Calculated properties

r²SCAN predicts that Pr2SiO4(CN2) (P-1) has a C44 of 25.7 GPa, a C55 of 45.5 GPa, a C66 of 55.0 GPa, a C14 of 20.3 GPa, a C15 of 10.4 GPa and a C16 of 14.4 GPa.
r²SCAN predicts that AlMgLa₃SrO₈ (Amm2) (remark: signs depend on the cell's orientation) has a second-order non-linear optical coefficient d32 of -2.11 pm/V, a second-order non-linear optical coefficient d33 of 1.93 pm/V and a second-order non-linear optical coefficient d31 of -1.11 pm/V.
HSE06 + spin-orbit coupling predicts that the InAlAs (In content 18.75%)/AlAs interface, (110) orientation, at the in-plane lattice constant of In₀.₁₈₇₅Al₀.₈₁₂₅As has a band offset CBM(AlAs) − CBM(In₀.₁₈₇₅Al₀.₈₁₂₅As) of -0.119 eV, a band offset VBM(In₀.₁₈₇₅Al₀.₈₁₂₅As) − VBM(AlAs) of 0.079 eV, a calculated E_g(In₀.₁₈₇₅Al₀.₈₁₂₅As) of 1.975 eV and a calculated E_g(AlAs) of 1.935 eV.
r²SCAN predicts that Zn₁₁PdMg (C2/m) has a real part of the relative permittivity at 633 nm of -23 and an Im(ε) at 633 nm of 26.
vdW-DF2 predicts that Nb₄Ti₂ZrHfGe₄ (Amm2) (uniaxial [100] strain of -1%) has an average DOS within approximately ±0.4 eV of the Fermi level of 0.565 states/eV per atom.
HSE gives F on N's site next to In on Ga's site in wurtzite GaN (P63mc) a transition level (2+/0) above E_v of 2.35 eV and a transition level (2+/0) below E_c of 0.85 eV.
r²SCAN gives B₂CTe (I-42d) (pressure: 5 GPa) a volume per atom of 11.2 A^3/atom.
r²SCAN predicts that PuMgCuSe₃ (P2₁/m) has a Mg quadrupolar coupling constant C_Q (absolute value) of 2.49 MHz and a position of the highest-frequency peak in the magnesium NQR spectrum of 0.742 MHz.
r²SCAN predicts that Mg2Zn15Al2 (R-3m) has a real part of the relative permittivity at 633 nm of -31 and an Im(ε) at 633 nm of 42.
PET-OMat-S (machine-learned potential) gives LiAgNaSb (P6₃mc) (biaxial ε_∥ = -0.5%, (0001) plane) (remark: without LO-TO splitting) a highest phonon wavenumber at q = 0 (without LO–TO splitting) of 323 cm⁻¹.
HSE predicts that RbCeCoF6 (Imma) has a calculated electronic band gap of 4.39 eV.
Experimentally, DyLiRb2Br6 (I4/mmm) has a volume of 32.70 Å³/atom (diffraction). r2SCAN+rVV10 predicts that DyLiRb₂Br₆ (Fm-3m) has a volume per atom of 31.9 A^3/atom.
r2SCAN+U+rVV10 predicts that SnCrIn₂Br₆ (P-1) has a tin 5s band centre (filled states only, valence band top at zero) of -5.53 eV, a Sn 5p electron count per atom (filled states) of 1.5, a Br 4p electron count per atom (filled states) of 5.4 and a bromine 4p band centre (filled states only, valence band top at zero) of -2.73 eV.
r2SCAN with HSE06 band edges predicts that the largely disordered Sr₃Nb–amorphous HfO₂ interface (remark: a learned potential made the glass; doubtful) has a hole Schottky barrier of 4.576 eV.
r2SCAN with HSE06 band edges predicts that a B substitutional on Si in kyanite (Al₂SiO₅) (Wyckoff position 2i (0.21, 0.7, 0.07)) (remark: further charges may be stable) has a zero-phonon transition energy for electron capture by the q = 0 defect of 5.32 eV, a relaxation energy for electron capture in charge state 0 of 1.68 eV, a mean phonon energy ħω for electron capture at q = 0 of 87 meV, a lower bound on the Huang–Rhys factor S for electron capture in charge state 0 of 19.2, a classical NMP barrier (e⁻ capture, initial charge state 0) of 1.97 eV and an E_em (radiative e⁻ capture, initial charge 0) of 3.64 eV.
r2SCAN+rVV10 gives P63/mmc Hf(0001) on P-3m1 PtS2(0001) (remark: this method failed a lab check: work of separation) a work per unit area to separate the interface into two free surfaces of 2.60 J/m2.